Reported measurements

In the laboratory, SrCo2Ge2 (I4/mmm, 10 atoms per cell, polycrystal, powder X-ray diffraction) shows a cell volume of 177.4 Å³. According to lab measurements, NaP2H5CO6 (P21/c, Z = 4, 293 K, diffraction) has a cell volume of 632.2 Å³. According to lab measurements, Be2Ti (C15, Fd-3m, Z = 8) has a cell volume of 268.3 Å³. In the laboratory, P2O5 (R3c, hexagonal axes, Z = 12, diffraction) shows a cell volume of 1216 Å³. According to lab measurements, Li2CoCl4 (low temperature orthorhombic, Cmmm, 14 atoms per cell, 3.5 K, neutron powder diffraction) has a cell volume of 261.4 Å³. In the laboratory, Ni3B7BrO13 (Pca21, 96 atoms per cell, diffraction) shows a cell volume of 873.5 Å³. According to lab measurements, CaCsFe4As4 (1144, P4/mmm, 10 atoms per cell) has a cell volume of 203.1 Å³. In the laboratory, CoSb3 (skutterudite, Im-3, Z = 8, powder, pristine, never compressed) shows a cell volume of 736.4 Å³. In the laboratory, TmInAg2 (Fm-3m, 16 atoms per cell, powder) shows a cell volume of 323.8 Å³. In the laboratory, NbCl5 (C2/m, Z = 12, diffraction) shows a cell volume of 1929 Å³. In the laboratory, Ca (fcc, Fm-3m, 4 atoms per cell, X-ray diffraction) shows a cell volume of 171.9 Å³. According to lab measurements, Rb2NaTlF6 (cubic elpasolite, Fm-3m, 40 atoms per cell) has a cell volume of 679.8 Å³. In the laboratory, H6C3N3Cl (P21/c, 52 atoms per cell, 293 K, diffraction) shows a cell volume of 558.2 Å³. In the laboratory, LaP (B1, Fm-3m, 8 atoms per cell) shows a cell volume of 219.8 Å³. According to lab measurements, CaZn11 (I41/amd, 48 atoms per cell, quoted from Pearson's crystal database) has a cell volume of 781.8 Å³. In the laboratory, Hf (hcp, P63/mmc, 2 atoms per cell) shows a cell volume of 44.69 Å³. In the laboratory, NpRh3 (Pm-3m, Z = 1, diffraction) shows a cell volume of 65.65 Å³. According to lab measurements, NH4ClO2 (tetragonal, P-421m, 16 atoms per cell, single crystal, 297 K) has a cell volume of 154.7 Å³. According to lab measurements, C10H10Cl4I2N2O2U (C2/m, 62 atoms per cell, 293 K, diffraction) has a cell volume of 943.7 Å³. In the laboratory, Cu2ZnSnS4 (I-4, Z = 2, single crystal, stoichiometric) shows a cell volume of 320.6 Å³. According to lab measurements, C7H5N2 (P-1, Z = 2, 296 K, diffraction) has a cell volume of 277.8 Å³. According to lab measurements, K2S (fluorite, Fm-3m, 12 atoms per cell, X-ray diffraction) has a cell volume of 403.6 Å³. In the laboratory, CaAl9Ni (P63/mmc, Z = 2, diffraction) shows a cell volume of 397.5 Å³. In the laboratory, V2O5 (C2/m, 14 atoms per cell, diffraction) shows a cell volume of 173.9 Å³. According to lab measurements, PbWO4 (I41/a, Z = 4, 1 K, diffraction) has a cell volume of 357.8 Å³. In the laboratory, C6H3Cl2 (C2/c, Z = 8, 296 K, diffraction) shows a cell volume of 1188 Å³. According to lab measurements, IrTe2 (trigonal 1T (CdI2-type), P-3m1, 3 atoms per cell, single crystal, 300 K, powder XRD) has a cell volume of 72.27 Å³. In the laboratory, CsFe(MoO4)2 (P-3m1, 12 atoms per cell, single crystal, single-crystal X-ray diffraction) shows a cell volume of 218 Å³. According to lab measurements, K2Cd2O3 (P21/c, 14 atoms per cell, diffraction) has a cell volume of 255.4 Å³. According to lab measurements, LiF (Fm-3m, 8 atoms per cell, 298 K, x-ray diffraction) has a cell volume of 65.45 Å³. In the laboratory, BaS (rock salt, Fm-3m, 8 atoms per cell, 298 K) shows a cell volume of 256 Å³. In the laboratory, Na2Ca3Si3O10 (C2/c, 72 atoms per cell, diffraction) shows a cell volume of 990.9 Å³.